Calculated properties

| Formula | Space group | Case | Functional | Remark | Result | lab value |
|---|---|---|---|---|---|---|
| Sr4Cu4TeSSe4 | P-1 | - | MACE-MPA-0 (machine-learned potential) | - | Voigt–Reuss–Hill shear modulus 20.74 GPa; Young's modulus (Voigt–Reuss–Hill average) 52.37 GPa; ν_VRH 0.263; polycrystalline longitudinal sound velocity 3.625 km s⁻¹; vt (polycrystal) 2.057 km s⁻¹; Debye temperature derived from elastic moduli 229.4 K | - |
| AgTeF6 | Fm-3m | - | PET-MAD-S 1.6 (machine-learned potential) | - | Voigt–Reuss–Hill shear modulus 6.30 GPa; Young's modulus (Voigt–Reuss–Hill average) 17.99 GPa; c11 71.52 GPa; c12 26.06 GPa; c44 1.60 GPa; ν_VRH 0.427 | - |
| VSi2 | I4/mmm | - | PET-OMat-S (machine-learned potential) | - | Voigt–Reuss–Hill shear modulus 100.9 GPa; Young's modulus (Voigt–Reuss–Hill average) 252.2 GPa; c11 225.9 GPa; c12 184.0 GPa; c13 96.81 GPa; c33 304.7 GPa | VSi2 (P6222): shear modulus = 147.9 GPa (single crystal, Hill average of measured single-crystal elastic constants), Young's modulus = 331 GPa |
| PbSnTe2 | P4/mmm | - | PBEsol | - | Voigt–Reuss–Hill shear modulus 28.67 GPa; Young's modulus (Voigt–Reuss–Hill average) 71.21 GPa; c11 82.88 GPa; c12 51.58 GPa; c13 3.31 GPa; c33 132.1 GPa | - |
| Ti7VC4 | R3m | - | PET-OMat-S (machine-learned potential) | - | Voigt–Reuss–Hill shear modulus 60.13 GPa; Young's modulus (Voigt–Reuss–Hill average) 157.8 GPa; c11 262.8 GPa; c12 95.86 GPa; c13 64.25 GPa; c33 284.2 GPa | - |
| VCu3 | Fm-3m | - | PET-OMat-S (machine-learned potential) | - | Voigt–Reuss–Hill shear modulus 51.28 GPa; Young's modulus (Voigt–Reuss–Hill average) 138.8 GPa; c11 275.8 GPa; c12 48.45 GPa; c13 148.6 GPa; c33 176.5 GPa | - |
| Ta4Ni3 | P6/mmm | - | MACE-MPA-0 (machine-learned potential) | - | Voigt–Reuss–Hill shear modulus 88.29 GPa; Young's modulus (Voigt–Reuss–Hill average) 232.9 GPa; c11 341.8 GPa; c12 158.1 GPa; c13 136.5 GPa; c33 381.4 GPa | - |
| Al3PAsSb | C2221 | - | PET-OMAD-S (machine-learned potential) | - | Voigt–Reuss–Hill shear modulus 35.31 GPa; Young's modulus (Voigt–Reuss–Hill average) 89.75 GPa; ν_VRH 0.271; Vickers hardness predicted by an empirical model 5.332 GPa; polycrystalline longitudinal sound velocity 5.599 km s⁻¹; vt (polycrystal) 3.139 km s⁻¹ | - |
| Tl2CuCl2Br2 | I4/mmm | - | MACE-MPA-0 (machine-learned potential) | - | Voigt–Reuss–Hill shear modulus 3.52 GPa; Young's modulus (Voigt–Reuss–Hill average) 9.73 GPa; c11 19.23 GPa; c12 17.79 GPa; c13 9.05 GPa; c33 18.53 GPa | - |
| Ba2TiPdO6 | Fm-3m | - | r2SCAN | - | Voigt–Reuss–Hill shear modulus 100.3 GPa; Young's modulus (Voigt–Reuss–Hill average) 251.4 GPa; c11 294.9 GPa; c12 107.4 GPa; c44 105.0 GPa | - |
| Y2CuIr | P4/mmm | - | PET-OMAD-S (machine-learned potential) | - | Voigt–Reuss–Hill shear modulus 40.27 GPa; Young's modulus (Voigt–Reuss–Hill average) 106.9 GPa; maximum phonon frequency at Γ (simulation cell) 193.2 1/cm; enthalpy of mixing ΔH_mix from the Pm-3m end members YIr and YCu -42.14 meV/atom; ν_VRH 0.328; polycrystalline longitudinal sound velocity 4.135 km s⁻¹ | - |
| Zr3TiPb2O4 | Amm2 | - | MACE-MPA-0 (machine-learned potential) | - | Voigt–Reuss–Hill shear modulus 32.80 GPa; Young's modulus (Voigt–Reuss–Hill average) 88.07 GPa; maximum phonon frequency at Γ (simulation cell) 497.3 1/cm; enthalpy of mixing ΔH_mix from the I4/mmm end members Zr2PbO2 and Ti2PbO2 10.71 meV/atom; ν_VRH 0.343; polycrystalline longitudinal sound velocity 4.042 km s⁻¹ | - |
| TaAlCu4 | F-43m | - | PET-OMat-S (machine-learned potential) | - | Voigt–Reuss–Hill shear modulus 39.13 GPa; Young's modulus (Voigt–Reuss–Hill average) 108.5 GPa; c11 183.4 GPa; c12 146.0 GPa; c44 63.89 GPa; maximum phonon frequency at Γ (simulation cell) 364.9 1/cm | - |
| KAlC2O6 | R-3 | - | SevenNet-0 (machine-learned potential) | - | Voigt–Reuss–Hill shear modulus 32.45 GPa; Young's modulus (Voigt–Reuss–Hill average) 81.98 GPa; c11 172.4 GPa; c12 29.60 GPa; c13 33.72 GPa; c33 54.19 GPa | - |
| Mg3Hf2TiIr3Ga3 | Imm2 | - | PBEsol | - | Voigt–Reuss–Hill shear modulus 56.08 GPa; Young's modulus (Voigt–Reuss–Hill average) 150.3 GPa; maximum phonon frequency at Γ (simulation cell) 357.6 1/cm; enthalpy of mixing ΔH_mix from the F-43m end members MgTiIrGa and MgHfIrGa -0.368 meV/atom; ν_VRH 0.340; polycrystalline longitudinal sound velocity 4.541 km s⁻¹ | - |
| RbKCaH4 | I4mm | - | BEEF-vdW | - | Voigt–Reuss–Hill shear modulus 13.32 GPa; Young's modulus (Voigt–Reuss–Hill average) 32.20 GPa; c11 39.35 GPa; c12 7.62 GPa; c13 9.38 GPa | - |
| Zr5NbSi4 | P4/m | - | PET-OMAD-S (machine-learned potential) | - | Voigt–Reuss–Hill shear modulus 76.43 GPa; Young's modulus (Voigt–Reuss–Hill average) 191.4 GPa; c11 237.8 GPa; c12 79.22 GPa; c13 88.51 GPa; c33 179.3 GPa | - |
| MoPt4Ni4 | I4/mmm | - | PET-OMat-S (machine-learned potential) | - | Voigt–Reuss–Hill shear modulus 83.52 GPa; Young's modulus (Voigt–Reuss–Hill average) 222.2 GPa; c11 337.3 GPa; c12 131.1 GPa; c13 180.2 GPa; c33 303.8 GPa | - |
| ScRu2RhB2 | Cmmm | - | PET-OMat-S (machine-learned potential) | - | Voigt–Reuss–Hill shear modulus 108.4 GPa; Young's modulus (Voigt–Reuss–Hill average) 279.3 GPa; ν_VRH 0.289; polycrystalline longitudinal sound velocity 6.726 km s⁻¹; vt (polycrystal) 3.665 km s⁻¹; Debye temperature derived from elastic moduli 521.0 K | - |
| LaCdPO | R-3m | - | MACE-MPA-0 (machine-learned potential) | - | Voigt–Reuss–Hill shear modulus 40.24 GPa; Young's modulus (Voigt–Reuss–Hill average) 105.6 GPa; c11 141.2 GPa; c12 70.90 GPa; c13 64.90 GPa; c33 159.3 GPa | - |
| CoRu2Cu | P4/mmm | - | SevenNet-0 (machine-learned potential) | - | Voigt–Reuss–Hill shear modulus 15.07 GPa; Young's modulus (Voigt–Reuss–Hill average) 44.05 GPa; c11 245.3 GPa; c12 175.4 GPa; c13 157.7 GPa; c33 235.0 GPa | - |
| Mn5C3 | I4/mcm | on the lattice of Mn5B3 | r2SCAN | doubtful: a control may not isolate what it is meant to, or may not be quite as described | Voigt–Reuss–Hill shear modulus 84.72 GPa; Young's modulus (Voigt–Reuss–Hill average) 219.9 GPa; c11 320.8 GPa; c12 78.44 GPa; c13 134.9 GPa; c33 295.8 GPa | - |
| CuAl3As2Te2 | P-4m2 | - | SevenNet-l3i5 (machine-learned potential) | - | Voigt–Reuss–Hill shear modulus 26.18 GPa; Young's modulus (Voigt–Reuss–Hill average) 68.39 GPa; c11 98.20 GPa; c12 31.79 GPa; c13 46.95 GPa; c33 81.91 GPa | - |
| Mg2BeHgS4 | R3m | - | PET-OMat-S (machine-learned potential) | - | Voigt–Reuss–Hill shear modulus 19.03 GPa; Young's modulus (Voigt–Reuss–Hill average) 51.46 GPa; c11 79.65 GPa; c12 45.03 GPa; c13 39.53 GPa; c33 118.8 GPa | - |
| SrCaAgAs | F-43m | - | AM05 | - | Voigt–Reuss–Hill shear modulus 25.29 GPa; Young's modulus (Voigt–Reuss–Hill average) 63.52 GPa; c11 88.70 GPa; c12 20.77 GPa; c44 20.72 GPa; ν_VRH 0.256 | - |
| CaSi2 | I41/amd | - | PET-OMat-S (machine-learned potential) | - | Voigt–Reuss–Hill shear modulus 28.35 GPa; Young's modulus (Voigt–Reuss–Hill average) 73.95 GPa; c11 81.11 GPa; c12 41.14 GPa; c13 45.99 GPa; c33 170.1 GPa | - |
| GaAlAsSb | Pmm2 | - | PET-OMAD-S (machine-learned potential) | - | Voigt–Reuss–Hill shear modulus 32.38 GPa; Young's modulus (Voigt–Reuss–Hill average) 81.39 GPa; ν_VRH 0.257; Vickers hardness predicted by an empirical model 4.889 GPa; polycrystalline longitudinal sound velocity 4.574 km s⁻¹; vt (polycrystal) 2.616 km s⁻¹ | - |
| Cs2LiCdF6 | I4/mmm | - | PBEsol | - | Voigt–Reuss–Hill shear modulus 10.61 GPa; Young's modulus (Voigt–Reuss–Hill average) 29.20 GPa; ν_VRH 0.376; polycrystalline longitudinal sound velocity 3.222 km s⁻¹; vt (polycrystal) 1.438 km s⁻¹; Debye temperature derived from elastic moduli 191.1 K | - |
| NaLiZnGeSe4 | Pc | - | r2SCAN | - | Voigt–Reuss–Hill shear modulus 12.33 GPa; Young's modulus (Voigt–Reuss–Hill average) 33.00 GPa; maximum phonon frequency at Γ (simulation cell) 330.5 1/cm; ν_VRH 0.339; polycrystalline longitudinal sound velocity 3.585 km s⁻¹; vt (polycrystal) 1.771 km s⁻¹ | - |
| ordered HgS0.4Se0.6 | R3m | - | PET-OMAD-S (machine-learned potential) | - | Voigt–Reuss–Hill shear modulus 13.91 GPa; Young's modulus (Voigt–Reuss–Hill average) 38.36 GPa; c11 76.99 GPa; c12 42.23 GPa; c13 38.15 GPa; c33 82.70 GPa | - |
| SnSi3S4Te4 | P1 | - | PET-OMAD-S+D3(BJ) (machine-learned potential) | - | Voigt–Reuss–Hill shear modulus 12.41 GPa; Young's modulus (Voigt–Reuss–Hill average) 30.97 GPa; maximum phonon frequency at Γ (simulation cell) 542.7 1/cm; ν_VRH 0.248 | - |
| UAs | P63/mmc | - | MACE-MPA-0 (machine-learned potential) | - | Voigt–Reuss–Hill shear modulus 11.93 GPa; Young's modulus (Voigt–Reuss–Hill average) 33.82 GPa; relative total energy (Pm-3m phase taken as zero) 297.9 meV/atom; ν_VRH 0.417 | - |